When a 2D sheet of rhombohedral Sb₂SeTe₂ in R3m (2L) is calculated with LDA, the energy of cleavage is 0.37 J/m2.
When SrCuF4 in I4/mcm is calculated with HSE06, the volume is 14.4 Å³/atom. In the lab, it shows a volume of 14.16 Å³/atom (diffraction).
We ran r2SCAN on NiCuAl in P3m1 and found that its ρ(300 K) is 7.8 μΩ cm.
When monoclinic Sn₂IrRhTi₂ in P2₁/m (treated as non-magnetic) is calculated with r²SCAN+rVV10, the density ρ is 9.94 g/cm3, the cohesive energy E_c is 5.56 eV per atom and the density of states at the Fermi energy is 0.675 per eV per atom.
We ran r2SCAN on monoclinic IrU₂Ge₂ in C2/m (treated as non-magnetic) and found that its ΔH_f is -0.42 eV per atom.
When tetragonal PbK₉ in P4/nmm is calculated with r2SCAN, the density ρ is 1.32 g/cm3, the decomposition energy (negative if stable) is 70 meV atom⁻¹, the cohesive energy E_c is 1.05 eV per atom and the density of states at the Fermi energy is 0.78 per eV per atom.
When Cs3Fe2Cl9 in P63/mmc is calculated with r²SCAN+U+rVV10, the ΔH_f is -1.70 eV per atom.
When antifluorite Li₂Te in Fm3̄m is calculated with HSE06@PBE, the calculated bandgap is 3.12 eV.
When tetragonal Cu₃HoBa₂O₆ in P4/mmm is calculated with HSE06, the density ρ is 6.85 g/cm3 and the decomposition energy (negative if stable) is -8 meV atom⁻¹.
When a 2D sheet of hexagonal WSeTe in P6₃mc (2L) is calculated with r²SCAN+D3(BJ), the energy of cleavage is 0.52 J/m2.
When hexagonal Ir₃LaSi₂ in P6/mmm is calculated with r2SCAN, the density ρ is 12.70 g/cm3 and the density of states at the Fermi energy is 0.25 per eV per atom.
When neutral Na on the Pt site in orthorhombic PtNa₂O₂ in Immm (35-atom simulation cell, -1.2% equibiaxial strain parallel to (001)) is calculated with PBE, the mean radial displacement of the defect's first coordination shell (positive outward) is 0.161 Å and the maximum host-atom displacement is 0.161 Å.
We ran r2SCAN on Na2Nb3O6 in P-62m and found that its minimum plasma energy over polarizations is 0.22 eV, its solar-weighted absorptance of a planar surface is 78 % and its daylight transmittance at a film thickness of 200 nm is 61 %.
We ran PBE on K2La2BiSb in Pmm2 (2 + 2 superlattice) and found that its average DOS within approximately ±0.4 eV of the Fermi level is 0.627 states/eV per atom.
We ran PET-OMAD-S (machine-learned potential) on ZnSe (remark: without LO-TO splitting) and found that its maximum zone-center phonon frequency (no LO-TO splitting) is 208 cm⁻¹. Experiment gives ZnSe (F-43m) a highest zone-centre phonon of 205 cm⁻¹ (zinc blende, powder, 300 K, Raman scattering).
We ran HSE06 configuration-coordinate curves (equal parabolas), with PBE+U band edges corrected to HSE06 on C-doped GaN and found that its hole capture barrier is 0.200 eV.
When monoclinic BiBaO₃ in C2/m is calculated with r2SCAN, the density ρ is 7.89 g/cm3. Experiment gives BiBaO3 (orthorhombic) a density of 7.88 g/cm³.
When L10 GaMn in P4/mmm ((001)-plane biaxial strain: +1%) is calculated with LDA, the magnetic moment per atom is 1.26 μ_B/atom.
When rhombohedral MnNiLa₂O₆ (transition: Curie) is calculated with PBE+U linear response, Monte Carlo, the Curie point from linear-response theory is 310 K. Experiment gives MnNiLa2O6 (double perovskite) a Curie temperature of 275 K.
When trigonal Bi₂Mg₂Sr in P3̄m1 is calculated with TASK, the calculated E_g^dir is 2.291 eV.
We ran r²SCAN+rVV10 on cubic Ti₂Cs₂O₅ in P4̄3m and found that its magnetic moment per atom is 0.00 μ_B/atom.
We ran r2SCAN on tetragonal ScZrN₂ in P4/mmm (1/1 SL) and found that its ΔH_f is -2.12 eV per atom.
We ran r²SCAN+rVV10 on cubic PdLi₂Sb in F4̄3m and found that its density ρ is 6.38 g/cm3, its decomposition energy (negative if stable) is -14 meV atom⁻¹, its cohesive energy E_c is 3.30 eV per atom and its density of states at the Fermi energy is 0.31 per eV per atom.
We ran PBEsol on hexagonal ordered Ge₀.₇₅Si₀.₂₅ in P6₃mc (applied [0001]–[11̄00] shear of +3%) and found that its lowest zone-center optical phonon frequency (negative if imaginary) is 49.66 cm⁻¹.
When trigonal In₃Y₄Lu in P3̄1m is calculated with r2SCAN, the volume is 28.9 Å³/atom.
When BI3 in P63/m is calculated with r²SCAN+rVV10, the ΔH_f is -0.07 eV per atom. Measurements on it find a formation enthalpy of -11.3 kcal/mol (hydrolysis solution calorimetry).
When Au2AlCrO4 in P-3m1 is calculated with r²SCAN+U, the ΔH_f is -1.86 eV per atom.
When tetragonal In₂La₅Ca in I4/mmm is calculated with PBEsol, the volume is 30.8 Å³/atom.
When cubic FeMg₂H₆ in Fm3̄m is calculated with GLLB-SC, the calculated E_g,dir − E_g (GLLB-SC) is 0.00 eV.
We ran PBE on HfTi3 in Pm-3m and found that its density ρ is 7.15 g/cm3, its decomposition energy (negative if stable) is 85 meV atom⁻¹, its cohesive energy E_c is 5.48 eV per atom and its density of states at the Fermi energy is 1.75 per eV per atom.
When rutile-type IrO₂ is calculated with r2SCAN, the volume is 10.8 Å³/atom. In the lab, IrO2 (P42/mnm) shows a volume of 10.68 Å³/atom (diffraction).
We ran r²SCAN, of the electrons alone, at long wavelengths on orthorhombic PbCsPSe₄ in Pnma and found that its refractive index anisotropy (Δn) is 0.390 and its index of refraction is 2.428.